We ran r2SCAN+rVV10 on a Co2MnSi(111) (Fm-3m)/Bi2Te3(0001) (R-3m) stack and found that its shortest nearest-neighbour distance across the interface is 2.60 angstrom.

We ran DD-RSH-CAM on a substitutional F impurity at the O site (F_O) in CN2OSn2 [Pccn] and found that its charge-state transition level (+/−) referenced to the VBM is 2.17 eV and its charge-state transition level (+/−) under the CBM is 0.30 eV.

We ran DFT-r2SCAN on As2BaCr2 [I4/mmm] and found that its calculated Eg is 0.0 eV. As measured, it has a band gap of 0 eV (a metal, no gap).

When Ni on Ag's site in Ag3BO3 [R-3c] is calculated with r2SCAN with HSE06 band edges, the charge-state transition level (+/0) referenced to the VBM is 1.34 eV and the charge-state transition level (+/0) under the CBM is 0.87 eV.

When YMoO3 [Pnma] is calculated with r2SCAN+U, the distance to the convex hull is 0.0 meV atom⁻¹ and the density is 6.25 g/cm^3.

We ran DFT-r2SCAN on In4Se5 [I4/m] and found that its density is 6.20 g/cm^3, its ΔE vs. competing phases is 78 meV atom⁻¹, its cohesion energy is 3.08 eV atom⁻¹ and its Fermi-level density of states is 0.20 per eV per atom.

We ran DFT-r2SCAN on Li2S6UY2 [C2/m] and found that its electron density-of-states effective mass is 10 m0, its conduction band effective density of states Nc at room temperature is 8.1e+20 cm^-3, its gap to the next-higher conduction band in the same spin channel is 0.18 eV, its hole eff. mass is 42 m0, its mdh* is 17 m0 and its valence band effective density of states Nv at room temperature is 1.7e+21 cm^-3.

We ran DFT-r2SCAN on L12 GaNi3 and found that its N(EF) is 0.52 per eV per atom.

We ran DFT-r2SCAN on Pt2Ta5Ti [P-4m2] and found that its bulk modulus B is 232 GPa.

When Zr2TiAuC [P4/mmm] is calculated with DFT-r2SCAN, the R(450 nm) is 49 %, the R(550 nm) is 48 %, the R(633 nm) is 48 % and the R(650 nm) is 49 %.

We ran DFT-r2SCAN on B20 MnSi and found that its frequency of the highest phonon mode is 447 cm-1, its average phonon wavenumber is 272 cm-1, its Debye temperature from the mean phonon frequency is 522 K, its widest phononic band gap is 54 cm-1, its zero-point energy is 50.6 meV atom⁻¹ and its constant-volume specific heat capacity at 298 K is 0.516 J/g·K. When MnSi (P213) is measured, the Debye temperature is 534 K (B20, polycrystal, calorimetric, zero field, 2-18 K fit including magnetic spin-wave term, relaxation calorimetry).

We ran r2SCAN+rVV10 on Pa6CCl15 [I4mm] and found that its magnetisation μ0M is 0.059 T.

When AcOBr [P4/nmm] (at 300 K) is calculated with DFT-r2SCAN, the cutoff frequency for 50% of the phonon heat transport is 62 cm-1 and the cutoff frequency for 90% of the phonon heat transport is 313 cm-1.

We ran r2SCAN+U on FeMg2O6Te [P1] and found that its elastic stiffness C44 is 54.9 GPa, its elastic stiffness C55 is 64.0 GPa, its elastic stiffness C66 is 79.5 GPa, its elastic stiffness C14 is -0.6 GPa, its elastic stiffness C15 is 9.1 GPa and its elastic stiffness C16 is 3.2 GPa.

We ran N12 on O3Sc2 [C2/m] and found that its calculated Eg is 3.7 eV. As measured, O3Sc2 (Ia-3) has an optical gap of 5.65 eV (polycrystal, Tauc analysis of the UV absorption edge).

When a C4Nb3Zr(01-18) slab [R-3m] is calculated with r2SCAN+rVV10, the workfunction is 3.5 eV.

We ran HSE06+D3(BJ) on Hf3VS2Se6 [Cm] and found that its maximum spin magnetic moment on a single atom is 1.190 μ_B.

When the (11-20) surface of ZnAlAsSe [R3m] is calculated with the study of adsorption in HSE06+D4 (starting from r2SCAN's structures), the adsorption energy of oxygen from HSE06 with the D4 dispersion correction is 0.21 eV, the adsorption energy of sulfur from HSE06 with the D4 dispersion correction is -0.20 eV and the E_ads(O) − E_ads(S) (HSE06+D4) is 0.407 eV.

When Cr4GaS8Zn [F-43m] is calculated with DFT-r2SCAN, the shear modulus of elasticity is 43.6 GPa, the modulus of elasticity is 112 GPa, the Poisson's ratio is 0.28, the density is 3.96 g/cm^3, the bulk modulus is 86.3 GPa and the universal elastic anisotropy index is 0.22.

We ran r2SCAN+DMFT at 600 K with a fixed double counting on Bi3V [Pnma] (double counting: fixed, bands: r2scan, kelvin: 600) and found that its share of the density of states projected onto magnetic ions at the poorer gap edge in dynamical mean-field theory (0 if there is no gap or a wide band sets it) is 0.00 %.

We ran SCAN+rVV10 on cubic CaMnO3 (remark: not the ground state) and found that its cell volume per atom is 10 A^3/atom.

When Cs2NiH5 [P4/mmm] is calculated with DFT-PBEsol, the cell volume per atom is 18 A^3/atom.

When Cl6InK2Rb3 [C2/m] is calculated with r2SCAN+rVV10, the distance to the convex hull is 39 meV atom⁻¹, the cohesion energy is 3.29 eV atom⁻¹ and the density is 2.79 g/cm^3.

When ZnAs2O4 [P21/c] is calculated with r2SCAN+rVV10, the zinc phonon band centre is 181 cm-1, the arsenic phonon band centre is 236 cm-1 and the oxygen phonon band centre is 445 cm-1.

We ran DFT-r2SCAN on Sc2Au2In [P4/mbm] and found that its elastic stiffness C11 is 161 GPa, its elastic stiffness C12 is 87.1 GPa, its elastic stiffness C13 is 78.8 GPa, its elastic stiffness C33 is 138 GPa, its elastic stiffness C44 is 57.1 GPa and its elastic stiffness C66 is 52.7 GPa.

We ran r2SCAN+U on Ni2O6SbZn [R3] and found that its occupation n_3d per Zn atom is 9.9, its band center ε_3d − EF of occupied Zn states is -4.93 eV, its occupation n_3d per Ni atom is 8.1, its band center ε_3d − EF of occupied Ni states is -3.52 eV, its occupation n_5s per Sb atom is 0.7 and its band center ε_5s − EF of occupied Sb states is -8.76 eV.

When β-HgI2O6 is calculated with r2SCAN + SOC, the VB spin splitting is 7 meV, the valence-band spin-splitting strength αv is 0.09 eV Å, the conduction-band spin splitting is 60 meV and the conduction-band spin-splitting constant α is 0.41 eV Å.

We ran MACE-MPA-0 (machine-learned potential) on Hg2Mg2S3Se [R3m] (remark: without LO-TO splitting) and found that its top zone-centre optical mode is 335 cm-1.

We ran r2SCAN+rVV10 on Sr2GeS4 [Pnma] and found that its effective mass of electrons is 0.56 m0.

When In2PdZn3Zr2 [P-4m2] is calculated with DFT-PBEsol, the D(E) averaged from about 0.2 eV below to about 0.2 eV above EF is 0.437 states/eV per atom, the Voigt–Reuss–Hill shear modulus is 25.34 GPa, the Hill-averaged Young's modulus is 70.73 GPa, the stiffness matrix element C11 is 163.1 GPa, the stiffness matrix element C12 is 70.70 GPa and the stiffness matrix element C13 is 103.7 GPa.

We ran DFT-PBEsol on AlAsIn4Sb4 [R3m] (remark: without LO-TO splitting) and found that its top zone-centre optical mode is 307 cm-1.

When CrInPd6 [P4/mmm] is calculated with DFT-r2SCAN, the minimum chromium–palladium bond distance d_min is 2.75 angstrom, the minimum Pd–Pd interatomic distance is 2.75 angstrom and the minimum palladium–indium bond distance d_min is 2.79 angstrom.